Calculated properties

[r2SCAN] Pd14CuAs (Amm2): partial DOS of Pd 4d states at EF per eV and Pd atom = 1.19, partial DOS of Cu 3d states at EF per eV and Cu atom = 0.31, partial DOS of As 4s states at EF per eV and As atom = 0.099, partial DOS of As 4p states at EF per eV and As atom = 0.28
[r²SCAN+U] Ba3VO5 (P4/ncc): magnetic moment per atom = 0.00 μB per atom
[r²SCAN+rVV10 and HSE06] Ba2MnS3 (Pnma): frequency of the strongest IR mode = 185 cm⁻¹, integrated molar absorption coefficient of the strongest IR band = 390 km/mol, total IR intensity = 1972 km/mol, max. polar LO freq. = 325 cm⁻¹
[r2SCAN] CaNi2Si2 (I4/mmm): partial DOS of Ca 3d states at EF per eV and Ca atom = 0.35, partial DOS of Ni 3d states at EF per eV and Ni atom = 0.63, partial DOS of Si 3p states at EF per eV and Si atom = 0.39
[DD-RSH-CAM] iridium(IV) sulfide (IrS2) (Pnma), P substitutional on S (P(S)), crystallographic site 4c, frac. coords. [0.26, 0.25, 0.68]: trap level Et − Ev (-/0) = 0.05 eV, trap depth Ec − Et (-/0) = 0.92 eV
[r²SCAN+rVV10] ZnCN2(100) [I-42d] with a Ru(10-10) [P6_3/mmc] overlayer (remark: this method failed a lab check: work of separation): work of separation = 1.26 J m⁻²
[PBE0] lead monoxide (PbO) (P4/nmm): ΔHf = -1.08 eV per atom; vs experiment: formation enthalpy -219 kJ/mol (litharge, 298 K)
[r2SCAN] RhCo(001) slab (P2/m), 18.9 Å thick layer: DOS within ~0.2 eV of EF = 1.033 states/eV per atom, spin polarization near the Fermi level = -46.86 %, maximum spin magnetic moment on a single atom = 2.134 Bohr magnetons
[r2SCAN] spinel manganese thiochromite (Fd-3m), 600 K: median free path of the heat carriers = 57 nm, median heat-carrier speed = 3.1 km/s, median τ of heat-carrying phonons = 16 ps
[rev-vdW-DF2] BiInSe2Te (R-3m): V/N = 29.1 Å^3/atom
[HSE06] cubic double perovskite Sr2MgTeO6 (Fm-3m): calculated min. direct gap = 4.49 eV, calculated band gap including spin-orbit coupling = 4.49 eV, calculated smallest same-k valence-to-conduction gap with SOC = 4.49 eV
[r2SCAN] HfZr2Ni2Pd2As4 (Pm): N(EF) = 0.12 per eV per atom
[r²SCAN+U] Li2V2Si2O9 (Pbcn), neutral O vacancy (Vac(O)): change in total cell magnetization due to one vacancy = 2 Bohr magnetons
[r2SCAN] Sc2Ti4Cu3N3 (C2/c): calculated electronic band gap = 0.00 eV
[r²SCAN+rVV10] C10H10CuN2O4 (P-1): E_above_hull = 233 meV atom⁻¹, cohesive energy = 4.96 eV per atom, D_calc = 1.77 g/cm3
[BSE on r²SCAN] Ca2(O2)F2 (C2/m): O K-edge linear dichroism = 15.23 Mb, BSE core-exciton binding energy of the first O K-edge peak = 5.1 eV
[r²SCAN+rVV10] RbSmO2(10-14) [R-3m] with a MgCu2(110) [Fd-3m] overlayer (remark: this method failed a lab check: work of separation): work of separation = 1.18 J m⁻²
[HSE06] SrEu2(PO4)2 (R-3m): calculated min. direct gap = 3.76 eV
[r²SCAN+rVV10] Rb2S5(001) [P2_12_12_1] with a CuTe(001) [Pmmn] overlayer (remark: this method failed a lab check: work of separation): work of separation = 0.256 J m⁻²
[r2SCAN] orthorhombic perovskite lanthanum yttriate, La(3d) photoemission peak, reference: fcc lanthanum, in space group 225: initial-state CLS = -3.43 eV
[r2SCAN] Sr2Mg12Ag7 (P-6): V/N = 22.6 Å^3/atom
[r2SCAN] Sr2Pd6GaAs (R-3m): solar energy absorption of an opaque layer = 46 %, fraction of daylight transmitted by a 10-nm-thick film = 29 %, spectral extent of optical hyperbolicity = 0.00 eV, absorptive part ε2 of the interband dielectric function averaged from 800 to 2500 nm = 36
[r2SCAN] a-SiO2/largely crystalline HfO2 with a dipole layer of mixed oxide, 50% Ba plus 50% La, dosed at 3.6×10¹⁴ cations cm⁻² (remark: a learned potential made the glass; this method failed its lab check): threshold voltage shift ΔVth = -0.642 V, added stack thickness Δt = 1.558 angstrom, (E − E_crystalline oxide) per cation = -1.340 eV
[r2SCAN] CrFe4Rh (F-43m) (remark: metallic, and in good metals electrons carry most of the heat): B/G = 1.79, longitudinal acoustic velocity = 5.85 km/s, sound velocity vT (shear mode) = 3.31 km/s, average sound speed v_avg = 3.68 km/s, Debye temperature TD = 470 K, minimum lattice thermal conductivity κ_min = 1.3 W/mK
[PBEsol] 1T-palladium diselenide, uniaxially strained by -2% along [0001]: DOS within ~0.2 eV of EF = 0.415 states/eV per atom, average electron speed at the Fermi level = 5.833 10⁵ m/s, strain-induced change in total energy = 1.556 meV atom⁻¹, σ_uniaxial (tensile > 0) = -1.280 GPa
[r2SCAN] VIr in contact with AlGaN2(10-10): interfacial energy σ = 1.88 J m⁻²
[PBEsol] ZrPtIn (P-62m): D_calc = 11.61 g/cm3, average nearest-neighbor distance = 2.773 angstrom, cell length a = 7.412 angstrom, lattice constant c = 3.619 angstrom, avg. NN distance at the In site (4 neighbors) = 2.716 angstrom
[r²SCAN+SOC] CaSnV2O8 (C2/m), mobile holes (h⁺): thermopower at 600 K for a doping level of 1e+18 cm⁻³ = 719 μV K⁻¹, thermopower at 600 K for a doping level of 1e+19 cm⁻³ = 521 μV K⁻¹, thermopower at 600 K for a doping level of 1e+20 cm⁻³ = 326 μV K⁻¹, thermopower at 600 K for a doping level of 1e+21 cm⁻³ = 151 μV K⁻¹
[PBEsol] Ca2CdTeO6 (R3): calculated minimum direct band gap = 2.181 eV; vs experiment: Ca2CdTeO6 (P21/c): band gap 3.9 eV (powder, diffuse reflectance)
[r2SCAN] Ho3Os (Pnma), 189Os Mössbauer spectrum: Os IS (vs. 189Ir source) = -2.32 mm/s
[rVV10] GeBi4STe6 (P-3m1), Se substitutional on Te (Se(Te)) (site 3 of 3), 1 out of 18: substitutional energy = -0.23 eV
[HSE06+SOC] rubidium metaborate (RbBO2) (R-3c), conduction-band electrons: (PF/τ)_max (300 K) = 3.1 ×10¹⁰ W/(m K² s), (PF/τ)_max (600 K) = 8.6 ×10¹⁰ W/(m K² s), (PF/τ)_max (900 K) = 15 ×10¹⁰ W/(m K² s)